Simulation summary

| compound | space group | system | functional | result | expt. |
|---|---|---|---|---|---|
| CsCl-type MgDy | - | - | DFT (PBEsol) | mean atomic volume 26.8 Å3/atom | volume = 27.13 Å³/atom (diffraction) |
| ScAgO2 | P63/mmc, #194 | - | DFT (PBEsol) | lowest optical phonon frequency at Γ (imaginary shown as negative) 42.28 cm^-1; average lattice thermal conductivity at 300 K 19.95 W m⁻¹ K⁻¹; lattice thermal conductivity perpendicular to the c axis at 300 K 16.48 W m⁻¹ K⁻¹; c-axis component of the lattice thermal conductivity tensor at 300 K 26.89 W m⁻¹ K⁻¹; κl,avg (300 K, no isotope scattering) 20.02 W m⁻¹ K⁻¹ | - |
| KLi3F4 | Pm-3m | - | HSE06@PBE | calculated band gap Eg 8.09 eV | - |
| BaSrCrWO6 | F-43m, #216 | - | r2SCAN meta-GGA | maximum magnetic moment on an individual atom 2.18 μ_B; net magnetization 0.19 T; unsigned degree of spin polarisation at EF 100 %; energy by which FM order is favored over the best competing order 203.3 meV per magnetic atom | - |
| KIOF4 | P1, #1 | - | r2SCAN meta-GGA | crystal density 3.49 g/cm³; cohesive energy 3.06 eV per atom | - |
| BAlN2 | Pmc21, #26 | - | HSE06@PBE | calculated min. direct gap 6.095 eV | - |
| BN | F-43m | +1% biaxial strain in the (111) plane, other dimensions held | WC | hole conductivity effective mass (directional harmonic mean) 0.525 mₑ | - |
| Ti2CSn MAX phase | - | +1% strain applied along the [0001] axis | r2SCAN meta-GGA | density of states within about 0.2 eV of the Fermi energy 0.446 states/eV per atom; E(ε) − E(0) 1.140 meV/atom; uniaxial stress (tension positive) 2.427 GPa | - |
| spinel LiCr2O4 | - | constrained to the LiMo2O4 lattice | DFT-LDA | maximum site-projected spin moment 2.373 μ_B | - |
| beta-cristobalite silicon(IV) oxide | I-42d, #122 | +1% strain applied along the [001] axis | WC | hole conductivity effective mass (directional harmonic mean) 3.179 mₑ | - |
| CaMg2Bi2 | P-3m1, #164 | - | PET-MAD-S 1.6 (machine-learned potential) | mean atomic volume 30.4 Å3/atom | volume = 29.76 Å³/atom (diffraction) |
| diamond (carbon) | - | under an applied pressure of 20 GPa | DFT (PBEsol) | average lattice thermal conductivity at 300 K 2834 W m⁻¹ K⁻¹; κl,avg (300 K, no isotope scattering) 3808 W m⁻¹ K⁻¹ | C (diamond, Fd-3m) at ambient pressure: thermal conductivity = 2000 W/(m K) |